Simulation summary

Q: What does r2SCAN+rVV10 give for AcSCl in P21/c?
A: The V_zz at the Cl nucleus is -3.31 ×10²¹ V/m², the electric field gradient asymmetry η at the chlorine nucleus is 0.85, the Cl NQCC (absolute value) is 6.55 MHz and the position of the highest-frequency peak in the chlorine NQR spectrum is 3.64 MHz.

Task: estimate the PET-MAD-S 1.6 (machine-learned potential) result for AuSnSb2 in Cmmm.
Answer: frequency of the lowest Γ-point optical mode (negative values denote imaginary frequencies) 28.25 cm-1

Task: estimate the r2SCAN+rVV10 result for NaSn(C2O4)F·H2O in P-1.
Answer: volume per atom 12 A^3/atom
In experiments on it, the volume is 12.86 Å³/atom (300 K, diffraction).

Task: estimate the r²SCAN result for intermetallic Nb2Mn3Pd in Ama2.
Answer: V_zz at the Nb nucleus -1.99 ×10²¹ V/m², electric field gradient asymmetry η at the niobium nucleus 0.49, Nb NQCC (absolute value) 15.4 MHz, position of the highest-frequency peak in the niobium NQR spectrum 2.51 MHz, V_zz at the Pd nucleus 2.61 ×10²¹ V/m² and electric field gradient asymmetry η at the palladium nucleus 0.01

Q: What does MACE-MPA-0 (machine-learned potential) give for intermetallic WNi2Co in Ama2?
A: The incompressibility is 251 GPa.

Q: What does r²SCAN give for the lead selenide PbSe2 in I4/mcm?
A: The volume per atom is 27 A^3/atom.

Q: What does r2SCAN+U give for ZnCoTi(PO4)3 in R3c (at a temperature of 300 K)?
A: The κ_ph is 1.9 W/m·K, the κ_lat without phonon-isotope scattering is 1.9 W/m·K, the phonon thermal conductivity for a grain size of 100 nm is 1.6 W/m·K, the thermal diffusivity due to phonons is 0.81 mm²/s, the ρc_v is 2.29 MJ/(m³ K) and the heat-capacity-weighted anharmonic linewidth (% of frequency) is 4.1.

Q: What does r2SCAN+rVV10 give for intermetallic SrCa2Ni in Cmcm?
A: The absorption cross section per unit volume of a small sphere in water from 400 to 700 nm is 37 μm²/μm³ and the absorption cross section per unit volume of a small sphere in water from 700 to 1350 nm is 7.0 μm²/μm³.

Task: estimate the HSE06 + SOC result for holes in pyrochlore Bi2Sn2O7 in Fd-3m.
Answer: thermoelectric power at 600 K and a carrier density of 1e+18 cm⁻³ 835 uV/K, thermoelectric power at 600 K and a carrier density of 1e+19 cm⁻³ 637 uV/K, thermoelectric power at 600 K and a carrier density of 1e+20 cm⁻³ 438 uV/K and thermoelectric power at 600 K and a carrier density of 1e+21 cm⁻³ 236 uV/K

Task: estimate the PET-MAD-S 1.6+D3(BJ) (machine-learned potential) result for InAl4As4P in R3m (remark: without LO-TO splitting).
Answer: top zone-centre optical mode 444 cm-1

Q: What does HSE06 give for the rubidium thallium cobalt bromide RbTlCo2Br8 in P-1?
A: The largest magnitude of the magnetisation integrated over one Co-centred atomic sphere is 2.86 μ_B and the largest magnitude of the magnetisation integrated over one Br-centred atomic sphere is 0.17 μ_B.

Q: What does r²SCAN give for Y3AgAu2In3 in P-62m?
A: The bare Drude plasma energy is 3.56 eV, the unscreened plasma energy (minimum over polarisation directions) is 2.03 eV, the first (lowest) plasmon energy is 12.32 eV, the localised surface plasmon Q factor (−ε_1/ε_2) for 633 nm light is 0.08, the percentage of solar radiation absorbed by an opaque slab is 41 % and the luminous transmittance T_lum for a 10 nm thin film is 26 %.

Q: What does r2SCAN + SOC give for CdGeAsP in I2_12_12_1 (remark: The undoped crystal's own electrons and holes change the coefficient by 10 μV/K or more up to 10¹⁸ per cm³ at 900 K, and the second set's often at heavier doping and lower temperature too. Those values hang on the gap, and on giving electrons and holes the same relaxation time. r2SCAN usually makes a gap too narrow. HSE06 gives these bands a gap of 1.07 eV)?
A: The σ_a/τ (undoped, 600 K) is 0.0044 ×10¹⁸ per Ω m s, the σ_a/τ (undoped, 900 K) is 0.074 ×10¹⁸ per Ω m s, the intrinsic electrical conductivity in the b direction divided by the relaxation time at 600 K is 0.0040 ×10¹⁸ per Ω m s, the intrinsic electrical conductivity in the b direction divided by the relaxation time at 900 K is 0.068 ×10¹⁸ per Ω m s, the undoped electrical conductivity over relaxation time along the c axis at 600 K is 0.0052 ×10¹⁸ per Ω m s and the undoped electrical conductivity over relaxation time along the c axis at 900 K is 0.083 ×10¹⁸ per Ω m s.

Task: estimate the r²SCAN result for the scandium titanium phosphide ScTiP2 in R-3m.
Answer: resistivity × MFP, worst axis 13.2 ×10⁻¹⁶ Ω m²

Task: estimate the r2SCAN+rVV10 result for a self-trapped hole in magnesium zinc telluride MgZnTe2 in P-4m2 (remark: no self-trapped carrier was found).
Answer: polaron self-trapping energy 0.00 eV

Task: estimate the r2SCAN+rVV10 result for La4GaSbN in Cmcm.
Answer: absorption cross section per unit volume of a small sphere in water from 400 to 700 nm 20 μm²/μm³ and absorption cross section per unit volume of a small sphere in water from 700 to 1350 nm 8.0 μm²/μm³

Q: What does r2SCAN+rVV10 give for BaCdOSe in P63mc?
A: The in-plane (ab) hole effective mass is 0.92 m0 and the hole mass parallel to the c-axis is 2.4 m0.

Task: estimate the r²SCAN result for intermetallic Ca2La3Pt2 in C2/m.
Answer: imaginary part of the interband dielectric function at 3 eV 5.7 and imaginary part of the interband dielectric function at 5 eV 6.8

Q: What does r2SCAN+U give for the yttrium nickel oxide YNiO3 in P6_3cm?
A: The Y 4d orbital occupancy per atom is 1.2, the DOS-weighted average of E − E_F over occupied Y 4d states is -3.02 eV, the Ni 3d orbital occupancy per atom is 8.0, the DOS-weighted average of E − E_F over occupied Ni 3d states is -3.70 eV, the O 2p orbital occupancy per atom is 5.0 and the DOS-weighted average of E − E_F over occupied O 2p states is -2.54 eV.

Q: What does r2SCAN+U give for the iron oxide Fe4O5 in Cmcm (remark: without LO-TO splitting)?
A: The top zone-centre optical mode is 606 cm-1.

Q: What does PBEsol give for the niobium hafnium oxide Nb3HfO8 in Pmmm?
A: The volume per atom is 12 A^3/atom.

Task: estimate the PBEsol result for SrCo2GeP in I4mm.
Answer: incompressibility 80 GPa

Task: estimate the PBEsol result for intermetallic WMoRuPt in Pmmm.
Answer: volume per atom 15 A^3/atom

Task: estimate the MACE-MPA-0 (machine-learned potential) result for Ba2TlPCl2 in P-6m2 (+1.5% equibiaxial strain in (0001)).
Answer: strain energy E_s 2.502 meV per atom and ⟨σ_∥⟩ (tension positive) 0.719 GPa